DFT results

Measurements on unstrained SrAl4O7 (C2/c) find a volume of 13.03 Å³/atom (diffraction). According to DFT-PBEsol, SrAl4O7 [C2/c, #15] (ε_biax = +2% in the (001) plane) has an atomic volume of 13.4 A^3/atom.
According to DFT-r2SCAN, NaBiB2O5 [C2, #5] has an atomic volume of 13.4 A^3/atom.
Experimentally, ScRh3B (Pm-3m) has a volume of 13.56 Å³/atom (diffraction). At the DFT-r2SCAN level, ScRh3B [Pm-3m] shows an atomic volume of 13.7 A^3/atom.
As measured, TaCo2Ga (Fm-3m) has a volume of 12.99 Å³/atom (diffraction). At the PET-OMat-S (machine-learned potential) level, TaCo2Ga [P4/mmm] shows an atomic volume of 13.4 A^3/atom.
According to r2SCAN+U, CsPu2Cl11 [Ibam, #72] has an atomic volume of 38.4 A^3/atom.
At the DFT-r2SCAN level, Ti5MoMn4 [P4/mmm] shows an atomic volume of 15.1 A^3/atom.
At the DFT-PBEsol level, Ga2CS [I-42d] (-3.6% biaxial strain in the (100) plane) (remark: doubtful: two programs disagree under PBEsol) shows an atomic volume of 15.0 A^3/atom.
At the HSE06+D3 level, In2AlTeSe2 [Cm, #8] (ε_biax = -1% in the (001) plane) shows an atomic volume of 30.1 A^3/atom.
At the DFT-r2SCAN level, Sr2Ni2Ru2Si3Ge [C2, #5] (ε_biax = -0.75% in the (001) plane) shows an atomic volume of 17.5 A^3/atom.
According to DFT (LDA), CsZnBiF6 [P312, #149] has an atomic volume of 19.7 A^3/atom.
At the r2SCAN+U level, Bi2NiOsO8 [P-1, #2] shows an atomic volume of 14.3 A^3/atom.
At the DFT-r2SCAN level, Y3ScC2Te2 [P3m1, #156] shows an atomic volume of 21.4 A^3/atom.
At the DFT-r2SCAN level, LaYInGa [F-43m, #216] shows an atomic volume of 26.9 A^3/atom.
At the DFT-r2SCAN level, Y4GaAsS2 [P2/m, #10] shows an atomic volume of 23.3 A^3/atom.
At the DFT-r2SCAN level, Ag4Au3Zn4 [Imm2, #44] shows an atomic volume of 16.3 A^3/atom.
At the r2SCAN+rVV10 level, Cs2CdSnTe4 [I-42m, #121] shows an atomic volume of 38.8 A^3/atom.
When CaAl2Si2O8 (P-1) is measured, the volume is 12.86 Å³/atom (diffraction). According to DFT-r2SCAN, CaAl2Si2O8 [P-3c1, #165] has an atomic volume of 12.8 A^3/atom.
Measurements on FeB2 (P6/mmm) find a volume of 8.12 Å³/atom (diffraction). At the DFT-r2SCAN level, FeB2 [Pnma, #62] shows an atomic volume of 7.1 A^3/atom.
At the DFT-r2SCAN level, BaMg2NiIn [P4/mmm, #123] shows an atomic volume of 25.6 A^3/atom.
According to DFT-r2SCAN, LaHfO [Pbcm, #57] has an atomic volume of 18.9 A^3/atom.
According to r2SCAN+rVV10, Pt2GaTe3 [P-3m1, #164] has an atomic volume of 23.9 A^3/atom.
At the r2SCAN+rVV10 level, BaSn2P2 [R-3m, #166] shows an atomic volume of 27.4 A^3/atom.
At the r2SCAN+U level, CaNi2O4 [I41/amd] shows an atomic volume of 11.3 A^3/atom.
According to SevenNet-l3i5 (machine-learned potential), Pt3Au [P4/mmm, #123] has an atomic volume of 16.3 A^3/atom.